Simulation summary

Formula, Space group, System, Method, Remark, Result, expt.
Cd4S2SeTe, P-4m2, -, PET-MAD-S 1.6 (machine-learned potential), without LO-TO splitting, maximum zone-center phonon frequency (no LO-TO splitting) 265 cm-1, -
Ca3Rh4P4, Immm, -, r2SCAN, -, formation energy from the elements -1.13 eV per atom, -
HfPd2Cu, P4/mmm, -, r2SCAN, -, DOS within ~0.2 eV of E_F 0.803 states/eV per atom; average Fermi velocity 2.918 10⁵ m/s, -
"Cmc2_1 Cs2Se3(010) covered by Immm Na2PtO2(001), fit 3", -, -, r2SCAN+rVV10 with HSE06 band edges, -, valence-band offset (Na2PtO2 minus Cs2Se3) 0.351 eV; conduction-band offset (Na2PtO2 minus Cs2Se3) 1.90 eV, -
In2Al5As7, R3m, "Zn_In center (site 1 of 2), site fraction 1/6", HSE06, doubtful: it includes the strain energy of another functional's geometry, substitution energy 0.64 eV, -
perovskite gadolinium nickelate, Pnma, -, r2SCAN+DMFT at 600 K, -, magnetic-ion share of the DMFT DOS at the gap edge where that share is smaller (0 if gapless or if a wide band sets the gap) 0.00 %, -
SrSc2F8, C2/m, "Sr_Sc center, in the growth limit that most favours this defect", r2SCAN with HSE06 band edges, further charges may be stable, formation energy ΔE_f with the Fermi level at the center of the bandgap -0.20 eV, -
CsCl-type cesium auride, -, geometry optimized with r2SCAN, PBE0, -, calculated E_g 1.73 eV, optical gap = 2.6 eV (optical absorption)
LiMg2TcN4, Pmn2_1, -, r2SCAN, -, Bader partial charge averaged over Li sites 0.89 e; Bader partial charge averaged over Mg sites 1.71 e; Bader partial charge averaged over Tc sites 2.05 e; Bader partial charge averaged over N sites -1.59 e, -
Fe5Sn7, I4mm, -, r2SCAN, -, magnetic moment 1.03 μB per atom, -
BaCe2CoS5, I4/mcm, temperature: 300 K, r2SCAN, -, κ_ph ∥ a 1.1 W m⁻¹ K⁻¹; b-axis lattice thermal conductivity 1.1 W m⁻¹ K⁻¹; lattice thermal conductivity along the c axis 1.1 W m⁻¹ K⁻¹, -
Cs3Ag2CaBr9, P-3m1, -, r2SCAN+rVV10, -, cesium 5p occupation number per atom 6.0; band center ε_5p − E_F of occupied Cs states -7.09 eV; silver 4d occupation number per atom 9.6; band center ε_4d − E_F of occupied Ag states -3.68 eV; bromine 4p occupation number per atom 5.6; band center ε_4p − E_F of occupied Br states -1.84 eV, -